Computed values

Compound, Space group, Case, Functional, Result, experimental value
HfWTiC3, P3m1, -, DFT (r2SCAN), density of states within about 0.2 eV of the Fermi level 0.237 states/eV per atom, -
PtBrCl, Cm, -, r2SCAN+D4, energy of formation -0.39 eV per atom, -
CaPdH2, P4/mmm, -, r2SCANh, computed band gap 0.00 eV, -
LiZnP, F-43m, -, GW (G₀W₀@PBE), computed smallest direct gap 2.395 eV, -
HfTi2O, Cmmm, -, DFT (PBEsol), density 8.51 g/cm³; states at Fermi level 0.50 per eV per atom, -
Bi4Th3O11I2, Cm, -, r2SCAN+rVV10, density 8.99 g/cm³; cohesive energy 5.72 eV/atom, -
Y2TaNbO8, C2, "neutral vacant yttrium site (site 1 of 2), 24-atom supercell, elemental reference states", SevenNet-l3i5 (machine-learned potential), defect formation energy 13.91 eV, -
α-Ti, P63/mmc, -, AM05, computed band gap 0.00 eV, "band gap = 0 eV (a metal, no gap)"